Simulation summary

According to r²SCAN, WRu2Ni in P4/mmm, tetragonal has a unit-cell edge length a of 3.819 angstrom and a unit-cell parameter c of 3.646 angstrom.
According to r²SCAN, AlB4N5 in Imm2 (at 12 GPa) has a unit-cell edge length a of 2.626 angstrom, a unit cell dimension b of 13.26 angstrom, a unit-cell parameter c of 3.727 angstrom, a crystal density of 3.588 g/cm³, an average nearest-neighbor distance of 1.577 angstrom and a smallest first-neighbour distance of aluminum of 1.768 angstrom.
At the r²SCAN level, Mg4NbRh5 in P4/mmm shows a unit-cell edge length a of 3.142 angstrom and a unit-cell parameter c of 15.35 angstrom.
At the r²SCAN level, rhombohedral BiAlO3 in R3c, rhombohedral shows a unit-cell edge length a of 5.369 angstrom, a unit-cell parameter c of 13.33 angstrom, a crystal density of 8.504 g/cm³, an average nearest-neighbor distance of 1.961 angstrom and a mean Al–neighbor distance (6 nearest neighbors) of 1.924 angstrom. In the lab, it shows a = 5.375, c = 13.391 Å (powder) and a density of 8.201 g/cm³ (perovskite, from unit-cell volume).
At the r²SCAN level, Ti4Fe in I4/m, tetragonal shows a unit-cell edge length a of 7.148 angstrom, a unit-cell parameter c of 2.999 angstrom, a crystal density of 5.360 g/cm³, an average nearest-neighbor distance of 2.551 angstrom, a smallest first-neighbour distance of titanium of 2.551 angstrom and a distance from Ti to its farthest first-shell neighbor of 2.999 angstrom.
At the r²SCAN level, AgSnF6 in P-1, triclinic ((001)-plane biaxial strain: +3%) (remark: doubtful: two programs disagree under PBEsol) shows a unit-cell edge length a of 5.317 angstrom and a unit cell dimension b of 5.321 angstrom. In experiments on AgSnF6 (P-1), a = 5.204, b = 5.253, c = 5.632 Å (powder, on the paper's own axes).
According to r²SCAN, iron replacing molybdenum (Fe(Mo)) in MgMoF6 in P-31c, trigonal (sublattice concentration 1/6) has a unit-cell edge length a of 4.966 angstrom, a unit-cell parameter c of 9.398 angstrom, a mean dopant-site bond length (CN = 6) of 1.941 angstrom and a per-atom volume change ΔV/V0 of -1.032 %.
According to GGA-PBEsol, FeCo6Ga3 in P2_1/m, monoclinic (+3% axial strain in the [100] direction) has a unit-cell edge length a of 7.128 angstrom, a unit cell dimension b of 3.920 angstrom, a unit-cell parameter c of 8.392 angstrom, a crystal density of 9.067 g/cm³, an average nearest-neighbor distance of 2.412 angstrom and a smallest first-neighbour distance of gallium of 2.408 angstrom.
According to vdW-DF3-opt2, L21 Co2MnGe has a unit-cell edge length a of 5.689 angstrom. In experiments on Co2MnGe (Fm-3m), a = 5.743 Å (L2_1 full Heusler).
At the HSE level, Cd3S2Se in Immm, orthorhombic (P = 1 GPa) shows a unit-cell edge length a of 3.892 angstrom, a unit cell dimension b of 5.515 angstrom, a unit-cell parameter c of 11.69 angstrom, a crystal density of 6.359 g/cm³, an average nearest-neighbor distance of 2.713 angstrom and a smallest first-neighbour distance of cadmium of 2.692 angstrom.
At the r²SCAN level, NbVGe2Sb2 in P4mm shows a unit-cell edge length a of 3.683 angstrom and a unit-cell parameter c of 8.058 angstrom.
According to r²SCAN, lead replacing indium (Pb(In)) (next to 4 P) in In4P3As in I2_12_12_1, orthorhombic (12.5% Pb doping) has a unit-cell edge length a of 6.014 angstrom, a unit cell dimension b of 6.015 angstrom, a unit-cell parameter c of 24.06 angstrom, a mean dopant-site bond length (CN = 4) of 2.731 angstrom and a per-atom volume change ΔV/V0 of 2.976 %.
According to GGA-PBEsol, LiSmPd2P2 in P-3m1, trigonal (+2.4% axial strain in the [1-100] direction) has a unit-cell edge length a of 4.161 angstrom, a unit-cell parameter c of 6.567 angstrom, a crystal density of 7.429 g/cm³, an average nearest-neighbor distance of 2.532 angstrom, a smallest first-neighbour distance of palladium of 2.409 angstrom and a distance from Pd to its farthest first-shell neighbor of 2.608 angstrom.
At the r2SCAN+D3(BJ) level, WSSe in P-3m1, trigonal ((0001)-plane biaxial strain: -1.6%) shows a unit-cell edge length a of 3.181 angstrom, a unit-cell parameter c of 12.83 angstrom, a crystal density of 8.713 g/cm³, an average nearest-neighbor distance of 2.439 angstrom, a smallest first-neighbour distance of tungsten of 2.401 angstrom and a distance from W to its farthest first-shell neighbor of 2.515 angstrom.
At the r²SCAN level, S substituting for N in Ga4NP2As in Pm (1 in 4) shows a unit-cell edge length a of 6.154 angstrom, a unit cell dimension b of 3.801 angstrom, a unit-cell parameter c of 6.507 angstrom, a mean dopant-site bond length (CN = 4) of 2.462 angstrom and a per-atom volume change ΔV/V0 of 4.038 %.
According to GGA-PBEsol, Ir5Al4Ge in P4/mmm (+2% uniaxial strain along [110]) has a unit-cell edge length a of 2.965 angstrom, a crystal density of 13.85 g/cm³, an average nearest-neighbor distance of 2.583 angstrom, a smallest first-neighbour distance of aluminum of 2.565 angstrom and a distance from Al to its farthest first-shell neighbor of 3.215 angstrom.
At the r²SCAN level, disilicon carbide in I-4m2, tetragonal shows a unit-cell edge length a of 3.301 angstrom and a unit-cell parameter c of 14.36 angstrom.
According to HSE, wurtzstannite CZTS has a unit-cell edge length a of 7.652 angstrom, a unit cell dimension b of 6.668 angstrom, a unit-cell parameter c of 6.330 angstrom, a crystal density of 4.518 g/cm³, an average nearest-neighbor distance of 2.337 angstrom and a smallest first-neighbour distance of copper of 2.321 angstrom. Experiment gives Cu2ZnSnS4 (kesterite, I-4) a density of 4.56 g/cm³.
According to r²SCAN, zirconium replacing yttrium (Zr(Y)) in YPdSn in P-62m, hexagonal (16.7% Zr doping) has a unit-cell edge length a of 7.459 angstrom, a unit-cell parameter c of 3.988 angstrom, a mean dopant-site bond length (CN = 11) of 3.105 angstrom and a per-atom volume change ΔV/V0 of -1.569 %.
According to r²SCAN, Ti2PdNi3Al2 in P3m1, trigonal (+2% axial strain in the [1-100] direction) has a unit-cell edge length a of 4.094 angstrom, a unit-cell parameter c of 7.748 angstrom, a crystal density of 6.468 g/cm³, an average nearest-neighbor distance of 2.439 angstrom, a smallest first-neighbour distance of palladium of 2.496 angstrom and a distance from Pd to its farthest first-shell neighbor of 2.779 angstrom.
According to r²SCAN, Cd substituting for In in MgHf4InC2 in P-6m2 (1 in 4) (remark: doubtful: the k-mesh, or the interpolation on it, may be too coarse) has a unit-cell edge length a of 3.292 angstrom, a unit-cell parameter c of 15.27 angstrom and a mean dopant-site bond length (CN = 12) of 3.213 angstrom.
According to GGA-PBEsol, sapphire (alumina) has a unit-cell edge length a of 4.776 angstrom and a unit-cell parameter c of 13.017 angstrom. Measurements on Al2O3 (R-3c) find a = 4.758 Å (sapphire).
According to r²SCAN, D024 TiPt3 in P63/mmc (+2% biaxial strain in the (0001) plane) has a unit-cell edge length a of 5.667 angstrom, a unit-cell parameter c of 8.909 angstrom, a crystal density of 16.97 g/cm³, an average nearest-neighbor distance of 2.763 angstrom, a smallest first-neighbour distance of platinum of 2.762 angstrom and a distance from Pt to its farthest first-shell neighbor of 2.839 angstrom. In experiments on unstrained TiPt3 (D0_24, Ni3Ti type, P63/mmc), a = 5.52, c = 9.029 Å.
According to HSE, cubic silicon nitride has a unit-cell edge length a of 7.708 angstrom, a crystal density of 4.070 g/cm³, an average nearest-neighbor distance of 1.798 angstrom, a smallest first-neighbour distance of nitrogen of 1.768 angstrom and a distance from N to its farthest first-shell neighbor of 1.871 angstrom. In experiments on it, a = 7.738 Å (cubic spinel (gamma), powder, quoted from earlier experiment) and the density is 4.03 g/cm³ (γ, spinel).
According to r²SCAN, Ta2NbMo3 in I4/mmm, tetragonal ((001)-plane biaxial strain: -0.75%) has a unit-cell edge length a of 4.515 angstrom, a unit-cell parameter c of 19.46 angstrom, a crystal density of 12.43 g/cm³, an average nearest-neighbor distance of 2.777 angstrom, a smallest first-neighbour distance of niobium of 2.778 angstrom and a distance from Nb to its farthest first-shell neighbor of 2.781 angstrom.
At the GGA-PBEsol level, tetragonal spinel ZnV2O4 shows a unit-cell edge length a of 5.848 angstrom, a unit-cell parameter c of 8.394 angstrom, a crystal density of 5.350 g/cm³, an average nearest-neighbor distance of 1.953 angstrom, a smallest first-neighbour distance of oxygen of 1.936 angstrom and a distance from O to its farthest first-shell neighbor of 2.019 angstrom. Experiment gives it a = 5.953, c = 8.374 Å (1.8 K, neutron powder diffraction). Experiment gives ZnV2O4 (spinel, Fd-3m) a density of 5.16 g/cm³ (X-ray density).
According to r2SCAN+rVV10, GST124 in R3m, rhombohedral has a unit-cell edge length a of 4.224 angstrom, a unit-cell parameter c of 42.88 angstrom, a crystal density of 6.215 g/cm³ and an average nearest-neighbor distance of 2.963 angstrom. As measured, GeSb2Te4 (stable, layered, R-3m) has a density of 6.467 g/cm³ (calculated from lattice parameters).
At the LAK level, Ba6Al4(B6O13)(B6O14)(BO3)2 in P-1 shows a unit-cell edge length a of 7.052 angstrom, a unit cell dimension b of 13.981 angstrom, a unit-cell parameter c of 14.831 angstrom, an α of 86.70 °, a β angle of 88.91 ° and a unit-cell parameter γ of 83.50 °.
At the vdW-DF-cx level, Pb in Fm-3m shows a unit-cell edge length a of 4.942 angstrom. When it is measured, a = 4.949 Å (fcc).
According to r²SCAN, MgCu2In2S5 in Cm, monoclinic ((010)-plane biaxial strain: +1.5%) has a unit-cell edge length a of 20.80 angstrom, a unit cell dimension b of 3.910 angstrom, a unit-cell parameter c of 5.593 angstrom, a crystal density of 4.102 g/cm³, an average nearest-neighbor distance of 2.369 angstrom and a smallest first-neighbour distance of indium of 2.464 angstrom.
According to BEEF-vdW, NbAu2 in P6/mmm, hexagonal has a unit-cell edge length a of 4.725 angstrom and a unit-cell parameter c of 2.779 angstrom. In the lab, it shows a = 4.61, c = 2.72 Å (diffraction).
According to r2SCAN+D3(BJ), Pt5Se6Te4 in P3m1, trigonal (P = 2 GPa) has a unit-cell edge length a of 3.864 angstrom, a unit-cell parameter c of 24.72 angstrom, a crystal density of 10.18 g/cm³, an average nearest-neighbor distance of 2.577 angstrom, a smallest first-neighbour distance of selenium of 2.544 angstrom and a distance from Se to its farthest first-shell neighbor of 2.566 angstrom.